Simulation summary

| Crystal | Space group | Case | measured | Functional | Remark | Energy of formation [eV/atom] |
|---|---|---|---|---|---|---|
| Heusler MnFe<sub>2</sub>Si | - | - | - | r2SCAN meta-GGA | - | -0.18 |
| Cu2FeSbO6 | P1 | - | - | r²SCAN+U | - | -1.27 |
| Ba8SnO6 | Cmcm | - | - | r2SCAN meta-GGA | - | -2.35 |
| Y<sub>3</sub>LaSr<sub>3</sub>O<sub>9</sub> | R3, No. 146 | - | - | r²SCAN+D3(BJ)-ATM | doubtful: it includes the strain energy of another functional's geometry | -3.47 |
| Nb<sub>2</sub>TaB<sub>2</sub> | P4/mbm, No. 127 | - | - | r2SCAN meta-GGA | - | -0.73 |
| Hf3N4 | Fd-3m | - | - | r2SCAN meta-GGA | - | -1.86 |
| Zn<sub>2</sub>BaSi | P6<sub>3</sub>/mmc, No. 194 | - | - | PET-OMat-S (machine-learned potential) | - | -0.16 |
| C7H13Cl2N3O2 | P21 | - | - | r²SCAN+rVV10 | - | -0.40 |
| Y<sub>4</sub>SiPTeSe | Imma, No. 74 | C2/m site ordering, fraction of unlike pairs = 50% | - | r²SCAN+SOC | doubtful: it includes the strain energy of another functional's geometry | -1.68 |
| Re2Sn3Te10 | P-3m1 | - | - | DFT-LDA | doubtful: it includes the strain energy of another functional's geometry | 0.11 |
| Fe<sub>14</sub>Y<sub>2</sub>B | P4<sub>2</sub>/mnm, No. 136 | - | - | HSE06+D3 | - | -0.06 |
| IrNiLa<sub>2</sub> | Amm2, No. 38 | - | - | r2SCAN meta-GGA | - | -0.55 |
| Sn<sub>2</sub>ZnHgSb<sub>4</sub> | Ama2, No. 40 | - | - | r2SCAN meta-GGA | - | -0.02 |
| MgCoF6 | R-3 | - | - | HSEsol | - | -2.47 |
| La<sub>2</sub>NI<sub>2</sub>F | Ibam, No. 72 | - | - | r²SCAN+rVV10 | - | -2.56 |
| C3S8 | P-1 | - | - | r²SCAN+rVV10 | - | 0.23 |
| Cu<sub>2</sub>Pt<sub>2</sub>La<sub>3</sub>Ge<sub>4</sub> | Immm, No. 71 | - | - | r2SCAN meta-GGA | - | -0.84 |
| AlZn<sub>6</sub>AgSr<sub>2</sub> | C2/m, No. 12 | - | - | r2SCAN meta-GGA | - | -0.19 |
| Pt<sub>2</sub>Pd<sub>5</sub>Mn<sub>2</sub> | P-1, No. 2 | - | - | r2SCAN meta-GGA | - | -0.34 |
| RuCuBa<sub>2</sub>O<sub>6</sub> | I4/mmm, No. 139 | - | - | r²SCAN+U | - | -1.95 |
| AlGaPt<sub>2</sub>La | P4/nmm, No. 129 | - | - | r2SCAN meta-GGA | - | -1.13 |
| SnBa<sub>2</sub>CsS<sub>4</sub> | Cmcm, No. 63 | - | - | r²SCAN+rVV10 | - | -1.67 |
| ferruccite (NaBF<sub>4</sub>) | - | - | formation enthalpy -1845 kJ/mol (298 K, Kubaschewski's thermochemical tables) | rVV10 | - | -3.03 |
| W<sub>2</sub>TaBC | Pmc2<sub>1</sub>, No. 26 | - | - | DFT (PBEsol) | - | -0.03 |